Task: estimate the r²SCAN result for ZrCuSi in P6₃/mmc, no. 194.
Answer: calculated energy band gap 0.00 eV

Q: What does r²SCAN give for Li8Bi2PdO10 in C2/m?
A: The ρ is 5.68 g/cm³, the energy above the lowest-energy combination of other phases is -2 meV/atom and the E_coh is 4.02 eV atom⁻¹.

Task: estimate the r²SCAN result for NaLi₂Sb in Fm3̄m, no. 225.
Answer: ρ 3.34 g/cm³, energy above the lowest-energy combination of other phases -7 meV/atom and E_coh 2.39 eV atom⁻¹

Q: What does r²SCAN give for Fe₃Co₄Si in Im3̄m, no. 229?
A: The magnetization M is 1.95 Bohr magnetons per atom.

Task: estimate the GGA-PBEsol result for Al6Sb5As in Pm.
Answer: unit-cell parameter a 7.452 Å, cell length b 4.309 Å, c-axis length 10.54 Å, ρ 4.151 g/cm³, avg. NN distance rNN 2.600 Å and angle between the a and c axes of the conventional cell 90.06 °

Measurements on UBN (Cmcm) find a density of 12.39 g/cm³ (orthorhombic, X-ray density from lattice parameters, X-ray diffraction).
Q: What does GGA-PBE give for UBN in Cmcm, no. 63?
A: The ρ is 12.56 g/cm³, the energy above the lowest-energy combination of other phases is -15 meV/atom, the E_coh is 7.00 eV atom⁻¹ and the density of states at the Fermi level is 1.25 per eV per atom.

When Nb (Im-3m) is measured, the density is 8.58 g/cm³ (bcc) and the cohesive energy is 7.71 eV per atom (heat of sublimation).
Q: What does GGA-PBE give for bcc columbium?
A: The ρ is 8.51 g/cm³, the energy above the lowest-energy combination of other phases is -1 meV/atom, the E_coh is 6.99 eV atom⁻¹ and the density of states at the Fermi level is 1.51 per eV per atom.

As measured, TiPt (Pm-3m) has a volume of 16.26 Å³/atom (diffraction).
Task: estimate the r²SCAN result for TiPt in Pnma.
Answer: mean atomic volume 16.1 Å3/atom

Q: What does GGA-PBE give for CaBeSiO₄ in Cc, no. 9?
A: The ρ is 2.96 g/cm³ and the E_coh is 6.16 eV atom⁻¹.

Task: estimate the GGA-PBEsol result for Ni6GeSi in P4/mmm (-3% biaxial strain in the (001) plane).
Answer: calculated energy band gap 0.00 eV

When ZrGeTe4 (Cmc21) is measured, the optical gap is 0.5 eV (roughly, an indirect gap, at room temperature, from a Tauc plot, on bulk flakes).
Q: What does HSE give for ZrGeTe4 in Cmc21?
A: The calculated energy band gap is 0.79 eV.

Task: estimate the vdW-DF-cx result for ThSbTe in P4/nmm, no. 129.
Answer: calculated energy band gap 0.00 eV

Task: estimate the GGA-PBEsol result for D022-TiGa3 in I4/mmm.
Answer: temperature coefficient of the phonon-limited resistivity at room temperature 0.37 % per K

Task: estimate the r²SCAN result for Ba8Pd3 in R-3.
Answer: ρ 4.63 g/cm³, energy above the lowest-energy combination of other phases 51 meV/atom, E_coh 2.93 eV atom⁻¹ and density of states at the Fermi level 0.61 per eV per atom

Task: estimate the r²SCAN+rVV10 result for MnSe2 in Pnnm.
Answer: transport spin polarization for the optimal current direction 35 %, maximum altermagnetic spin splitting 0.46 eV, avg. altermagnetic splitting ΔE_avg 0.075 eV and energy of the lowest non-altermagnetic order relative to the lowest altermagnetic order 31.5 meV per magnetic atom

Q: What does GW (G₀W₀@PBEsol) give for InGaPAs in R3m, no. 160?
A: The calculated smallest direct gap is 1.050 eV.